Calculated properties

Sm4Si2O7S3 (I41/amd), temperature: 600 K
functional: r2SCAN
κ_ph ∥ a: 1.1 W/mK
lattice contribution to the b-axis thermal conductivity: 1.1 W/mK
κ_L,c: 0.85 W/mK

Ho2CuGe4O12 (P-1), temperature: 600 K
functional: r2SCAN
phonon thermal conductivity: 2.2 W/mK
lattice thermal conductivity κ_pure of isotopically pure material: 2.2 W/mK
phonon thermal conductivity κ_ph in grains of size 100 nm: 1.9 W/mK
thermal diffusivity due to phonons: 0.75 mm²/s
volumetric heat capacity at constant volume: 2.88 MJ/(m³ K)
specific-heat-weighted anharmonic phonon linewidth in percent of frequency: 4.6

half-Heusler HfRhBi, temperature: 600 K
functional: r2SCAN
phonon thermal conductivity: 5.7 W/mK
lattice thermal conductivity κ_pure of isotopically pure material: 5.8 W/mK
phonon thermal conductivity κ_ph in grains of size 100 nm: 4.0 W/mK
thermal diffusivity due to phonons: 3.0 mm²/s
volumetric heat capacity at constant volume: 1.90 MJ/(m³ K)
specific-heat-weighted anharmonic phonon linewidth in percent of frequency: 1.5

BaNi2(AsO4)2 (R-3), temperature: 300 K
functional: r2SCAN+U
phonon thermal conductivity: 3.6 W/mK
lattice thermal conductivity κ_pure of isotopically pure material: 3.7 W/mK
phonon thermal conductivity κ_ph in grains of size 100 nm: 2.8 W/mK
thermal diffusivity due to phonons: 1.5 mm²/s
volumetric heat capacity at constant volume: 2.39 MJ/(m³ K)
specific-heat-weighted anharmonic phonon linewidth in percent of frequency: 2.1

wurtzite InAs (P63mc), at 600 K
functional: r2SCAN+rVV10
phonon thermal conductivity: 9.4 W/mK
lattice thermal conductivity κ_pure of isotopically pure material: 9.4 W/mK
phonon thermal conductivity κ_ph in grains of size 100 nm: 4.2 W/mK
thermal diffusivity due to phonons: 6.5 mm²/s
volumetric heat capacity at constant volume: 1.45 MJ/(m³ K)
specific-heat-weighted anharmonic phonon linewidth in percent of frequency: 2.5

dysprosium chloride (DyCl3) (Cmcm), temperature: 300 K
functional: r2SCAN+rVV10
κ_ph ∥ a: 5.3 W/mK
lattice contribution to the b-axis thermal conductivity: 0.93 W/mK
κ_L,c: 3.3 W/mK

heterosite iron phosphate, temperature: 300 K
functional: r2SCAN+U
phonon thermal conductivity: 8.3 W/mK
lattice thermal conductivity κ_pure of isotopically pure material: 8.3 W/mK
phonon thermal conductivity κ_ph in grains of size 100 nm: 5.1 W/mK
thermal diffusivity due to phonons: 3.5 mm²/s
volumetric heat capacity at constant volume: 2.36 MJ/(m³ K)
specific-heat-weighted anharmonic phonon linewidth in percent of frequency: 1.7

CaZnGe2O6 (C2/c), temperature: 600 K
functional: r2SCAN
phonon thermal conductivity: 3.2 W/mK
lattice thermal conductivity κ_pure of isotopically pure material: 3.2 W/mK
phonon thermal conductivity κ_ph in grains of size 100 nm: 2.5 W/mK
thermal diffusivity due to phonons: 1.1 mm²/s
volumetric heat capacity at constant volume: 2.84 MJ/(m³ K)
specific-heat-weighted anharmonic phonon linewidth in percent of frequency: 4.4

ZnMnGa4S8 (P-4), temperature: 600 K
functional: r2SCAN
phonon thermal conductivity: 5.3 W/mK
lattice thermal conductivity κ_pure of isotopically pure material: 5.3 W/mK
phonon thermal conductivity κ_ph in grains of size 100 nm: 3.1 W/mK
thermal diffusivity due to phonons: 2.8 mm²/s
volumetric heat capacity at constant volume: 1.88 MJ/(m³ K)
specific-heat-weighted anharmonic phonon linewidth in percent of frequency: 2.2

Ga7S10 (R32), at 300 K
functional: r2SCAN
κ_ph ∥ a: 4.1 W/mK
lattice contribution to the b-axis thermal conductivity: 4.1 W/mK
κ_L,c: 6.8 W/mK

chromium dinitride (CrN2) (P-6m2), temperature: 600 K
functional: r2SCAN
phonon thermal conductivity: 83 W/mK
lattice thermal conductivity κ_pure of isotopically pure material: 85 W/mK
phonon thermal conductivity κ_ph in grains of size 100 nm: 48 W/mK
thermal diffusivity due to phonons: 19 mm²/s
volumetric heat capacity at constant volume: 4.43 MJ/(m³ K)
specific-heat-weighted anharmonic phonon linewidth in percent of frequency: 0.61

MnZr4(PO4)6 (R-3), temperature: 300 K
functional: r2SCAN+U
κ_ph ∥ a: 1.8 W/mK
lattice contribution to the b-axis thermal conductivity: 1.8 W/mK
κ_L,c: 1.3 W/mK

Sr3GaRhO6 (R-3c), temperature: 300 K
functional: r2SCAN
phonon thermal conductivity: 3.3 W/mK
lattice thermal conductivity κ_pure of isotopically pure material: 3.3 W/mK
phonon thermal conductivity κ_ph in grains of size 100 nm: 2.7 W/mK
thermal diffusivity due to phonons: 1.3 mm²/s
volumetric heat capacity at constant volume: 2.57 MJ/(m³ K)
specific-heat-weighted anharmonic phonon linewidth in percent of frequency: 5.3

Zr2MoO6 (P-1), at 300 K
functional: r2SCAN+U
κ_ph ∥ a: 23 W/mK
lattice contribution to the b-axis thermal conductivity: 14 W/mK
κ_L,c: 17 W/mK

powellite (calcium molybdate), temperature: 300 K
functional: r2SCAN
κ_ph ∥ a: 3.6 W/mK
lattice contribution to the b-axis thermal conductivity: 3.6 W/mK
κ_L,c: 3.3 W/mK
lab value: thermal conductivity 3.95 W/(m K) (in the basal plane, 295 K, quoted from Flournoy and Brixner 1965), thermal conductivity 3.82 W/(m K) (along c, 295 K, quoted from Flournoy and Brixner 1965)

FeIn2AlO6 (R3), temperature: 300 K
functional: r2SCAN+U
κ_ph ∥ a: 11 W/mK
lattice contribution to the b-axis thermal conductivity: 11 W/mK
κ_L,c: 11 W/mK